Crystal	Space group	System	Functional	Remark	Result	lab value
titanium platinum indium antimonide (Ti₂Pt₂InSb)	I4̄2d	-	r²SCAN	-	lowest Γ-point phonon frequency excluding acoustic modes (imaginary reported as negative) 84.72 1/cm; lattice thermal conductivity at 300 K, averaged over x, y and z 13.50 W m⁻¹ K⁻¹; κL (⊥ c, 300 K) 13.74 W m⁻¹ K⁻¹; c-axis κ_lat at 300 K 13.01 W m⁻¹ K⁻¹; average κL at 300 K (isotopically pure) 13.66 W m⁻¹ K⁻¹	-
pyrite-type MgO₂	-	-	r²SCAN	-	ΔHf -1.87 eV per atom	formation enthalpy -148.9 kcal/mol (298 K)
Sr(OH)₂	Pnma	substitutional F on the O site (F_O), growth environment most conducive to this defect, lattice site 4c (0.39, 0.25, 0.35)	r²SCAN with HSE06 band edges	-	defect formation energy at mid-gap 0.69 eV	-
rhombohedral LaGaO3	R-3c	Mg on La's site	r²SCAN with HSE06 band edges	further charges may be stable	transition level (-/+) above Ev 0.87 eV; transition level (-/+) below Ec 4.60 eV	-
Sr-Ca-Ga compound SrCa₂Ga₄	Immm	(001)-plane biaxial strain: +3.6%	PET-OMAD-S (machine-learned potential)	-	lowest Γ-point phonon frequency excluding acoustic modes (imaginary reported as negative) 62.39 1/cm	-
CHP₅O₃	Cc	-	GW (G₀W₀@LDA)	-	calculated minimum direct band gap 1.992 eV	-
TlSe-type In₀.₅Ga₀.₅Se	I4/mcm	conduction electrons	HSE06 + SOC	-	thermopower S with 1e+18 carriers/cm³ at 600 K 8 uV/K; thermopower S with 1e+19 carriers/cm³ at 600 K -75 uV/K; thermopower S with 1e+20 carriers/cm³ at 600 K -102 uV/K	-
Y3HfN4	Cmmm	-	Meep, on r²SCAN	-	wire-grid polarizer extinction ratio at 248 nm 18.8 dB; wire-grid transmittance T at λ = 248 nm 54 %	-
cubic CaGeO₃ perovskite	-	-	DFT-LDA	-	V/N 10.3 Å^3/atom	CaGeO3 (Pnma): volume 10.32 Å³/atom (diffraction)
LaZrS3	Cmcm	-	r²SCAN	-	NN Zr–S separation 2.53 Å; NN La–S separation 2.92 Å	-
Sc₂TeSe₂	Immm	neutral vacancy on the Sc sublattice (V_Sc), Sc-rich regime	r²SCAN+rVV10	-	formation enthalpy 6.28 eV	-
C₁₀H₂₄N₂NiO₆	C2	-	r²SCAN+rVV10	-	convex hull distance ΔE_hull 65 meV per atom; cohesive energy per atom 4.33 eV per atom; ρ_calc 1.48 g/cm³	-
thallium neptunium plutonium selenide (Tl₃Np₃PuSe₈)	R3̄m	-	r²SCAN+rVV10	-	V/N 31.3 Å^3/atom	-
MgPtTeO₆	P3̄1c	-	r²SCAN	-	rms displacement of Mg along c at 298 K 0.079 Å; √⟨u_⊥c²⟩ of Mg at 298 K 0.078 Å; rms displacement of Pt along c at 298 K 0.061 Å; √⟨u_⊥c²⟩ of Pt at 298 K 0.048 Å; rms displacement of Te along c at 298 K 0.062 Å; √⟨u_⊥c²⟩ of Te at 298 K 0.050 Å	-
Cs2BaCd2Se4	C2/m	+3.6% uniaxial strain along [100], other dimensions held	r²SCAN	-	energy relative to the unstrained structure 5.850 meV per atom; uniaxial stress (tension positive) 1.385 GPa	-
La-Ru-Ag compound La₃RuAg₂	P2/m	-	r²SCAN	-	absorption cross section per unit volume of a small sphere in water from 400 to 700 nm 17 μm²/μm³; absorption cross section per unit volume of a small sphere in water from 700 to 1350 nm 6.6 μm²/μm³	-